Er₂Si₂O₇ (P2₁/c, monoclinic) by Boltzmann equation in r²SCAN -> wave-like tunneling fraction of the lattice thermal conductivity at room temperature from the Boltzmann transport equation with r2SCAN 5.00 %, lattice thermal conductivity anisotropy ratio κ_max/κ_min at room temperature (BTE, r2SCAN) 1.33, worst-direction phonon thermal conductivity kph at room temperature (Boltzmann transport, r2SCAN) 5.45 W/mK, mode-averaged phonon linewidth normalized by frequency at room temperature with the r2SCAN meta-GGA 1.8 %, orientationally averaged κ_lat at room temperature from r2SCAN 6.1 W/mK; vs measured: Er2Si2O7 (C2/m): thermal conductivity = 4.6 W/(m K) (polycrystal, 295 K, steady-state thermoreflectance)
Cs₃BS₃ (P2₁/c, monoclinic) by Boltzmann equation in r²SCAN -> wave-like tunneling fraction of the lattice thermal conductivity at room temperature from the Boltzmann transport equation with r2SCAN 42.53 %, lattice thermal conductivity anisotropy ratio κ_max/κ_min at room temperature (BTE, r2SCAN) 1.39, worst-direction phonon thermal conductivity kph at room temperature (Boltzmann transport, r2SCAN) 0.28 W/mK, mean relative spectral width of the phonon modes at room temperature from Boltzmann transport theory at the r²SCAN level 7.51 %, orientationally averaged κ_lat at room temperature from r2SCAN 0.338 W/mK
Tm₂SnTe (I4₁/amd, tetragonal) by Boltzmann equation in r²SCAN+rVV10 -> wave-like tunneling fraction of the lattice thermal conductivity at room temperature from the Boltzmann transport equation with r2SCAN 1.36 %, mean relative spectral width of the phonon modes at room temperature from Boltzmann transport theory at the r²SCAN level 0.55 %
Be₂Si₂AsP₃ (C2, monoclinic) by Boltzmann equation in r²SCAN -> wave-like tunneling fraction of the lattice thermal conductivity at room temperature from the Boltzmann transport equation with r2SCAN 0.06 %, lattice thermal conductivity anisotropy ratio κ_max/κ_min at room temperature (BTE, r2SCAN) 1.07, worst-direction phonon thermal conductivity kph at room temperature (Boltzmann transport, r2SCAN) 80.41 W/mK, mode-averaged phonon linewidth normalized by frequency at room temperature with the r2SCAN meta-GGA 0.2 %, r2SCAN BTE lattice thermal conductivity at room temperature, averaged over x, y and z 82.42 W/mK
NaP₄N₇ (C2/c, monoclinic) by Boltzmann equation in r²SCAN -> wave-like tunneling fraction of the lattice thermal conductivity at room temperature from the Boltzmann transport equation with r2SCAN 2.87 %, lattice thermal conductivity anisotropy ratio κ_max/κ_min at room temperature (BTE, r2SCAN) 2.66, κ_lat along the lowest-conductivity axis (T = 300 K, r²SCAN) 10.91 W/mK, mean relative spectral width of the phonon modes at room temperature from Boltzmann transport theory at the r²SCAN level 0.83 %, r2SCAN BTE lattice thermal conductivity at room temperature, averaged over x, y and z 19.10 W/mK
ZnIn₂GeP₄ (I4̄2m, tetragonal) by Boltzmann equation in r²SCAN+rVV10 -> wave-like tunneling fraction of the lattice thermal conductivity at room temperature from the Boltzmann transport equation with r2SCAN 0.26 %, lattice thermal conductivity anisotropy ratio κ_max/κ_min at room temperature (BTE, r2SCAN) 1.04, worst-direction phonon thermal conductivity kph at room temperature (Boltzmann transport, r2SCAN) 28.17 W/mK, mean relative spectral width of the phonon modes at room temperature from Boltzmann transport theory at the r²SCAN level 0.50 %, r2SCAN BTE lattice thermal conductivity at room temperature, averaged over x, y and z 29.02 W/mK, average lattice thermal conductivity at room temperature for a grain size of 20 nm (r2SCAN+rVV10) 3.67 W/mK
LiCaN (Pnma) by Boltzmann equation in r²SCAN -> wave-like tunneling fraction of the lattice thermal conductivity at room temperature from the Boltzmann transport equation with r2SCAN 4.51 %, lattice thermal conductivity anisotropy ratio κ_max/κ_min at room temperature (BTE, r2SCAN) 1.72, worst-direction phonon thermal conductivity kph at room temperature (Boltzmann transport, r2SCAN) 6.91 W/mK, mean relative spectral width of the phonon modes at room temperature from Boltzmann transport theory at the r²SCAN level 1.98 %, orientationally averaged κ_lat at room temperature from r2SCAN 9.01 W/mK
InSiSe₃ (P3̄1m, trigonal) by Boltzmann equation in r²SCAN+rVV10 -> wave-like tunneling fraction of the lattice thermal conductivity at room temperature from the Boltzmann transport equation with r2SCAN 3.57 %, lattice thermal conductivity anisotropy ratio κ_max/κ_min at room temperature (BTE, r2SCAN) 2.80, smallest principal value of the lattice thermal conductivity tensor at room temperature from r²SCAN with van der Waals interactions 1.53 W/mK, mean fractional phonon linewidth ⟨Γ/ω⟩ at room temperature from vdW-corrected r²SCAN 1.8 %, r2SCAN BTE lattice thermal conductivity at room temperature, averaged over x, y and z 3.35 W/mK
Sn₂O₃ (R3̄, rhombohedral) by Boltzmann equation in r²SCAN+rVV10 -> wave-like tunneling fraction of the lattice thermal conductivity at room temperature from the Boltzmann transport equation with r2SCAN 1.00 %, mean fractional phonon linewidth ⟨Γ/ω⟩ at room temperature from vdW-corrected r²SCAN 1.1 %, r2SCAN BTE lattice thermal conductivity at room temperature, averaged over x, y and z 19.53 W/mK
zircon-type ZrSiO₄ by Boltzmann equation in r²SCAN -> wave-like tunneling fraction of the lattice thermal conductivity at room temperature from the Boltzmann transport equation with r2SCAN 1.68 %, lattice thermal conductivity anisotropy ratio κ_max/κ_min at room temperature (BTE, r2SCAN) 1.19, worst-direction phonon thermal conductivity kph at room temperature (Boltzmann transport, r2SCAN) 20.21 W/mK, mean relative spectral width of the phonon modes at room temperature from Boltzmann transport theory at the r²SCAN level 0.89 %, orientationally averaged κ_lat at room temperature from r2SCAN 21.52 W/mK; vs measured: thermal conductivity = 6.1 W/(m K) (zircon, ceramic)
Al₆WO₁₂ (R3̄, rhombohedral) by Boltzmann equation in r²SCAN -> wave-like tunneling fraction of the lattice thermal conductivity at room temperature from the Boltzmann transport equation with r2SCAN 15.99 %, lattice thermal conductivity anisotropy ratio κ_max/κ_min at room temperature (BTE, r2SCAN) 1.19, worst-direction phonon thermal conductivity kph at room temperature (Boltzmann transport, r2SCAN) 6.03 W/mK, mean relative spectral width of the phonon modes at room temperature from Boltzmann transport theory at the r²SCAN level 2.32 %, orientationally averaged κ_lat at room temperature from r2SCAN 6.41 W/mK
CuIn2PSe2 (I-4m2) by Boltzmann equation in r²SCAN+rVV10 -> wave-like tunneling fraction of the lattice thermal conductivity at room temperature from the Boltzmann transport equation with r2SCAN 0.95 %, lattice thermal conductivity anisotropy ratio κ_max/κ_min at room temperature (BTE, r2SCAN) 1.35, worst-direction phonon thermal conductivity kph at room temperature (Boltzmann transport, r2SCAN) 7.69 W/mK, mean relative spectral width of the phonon modes at room temperature from Boltzmann transport theory at the r²SCAN level 2.78 %, direction-averaged lattice thermal conductivity κL at room temperature from dispersion-corrected r2SCAN 9.46 W/mK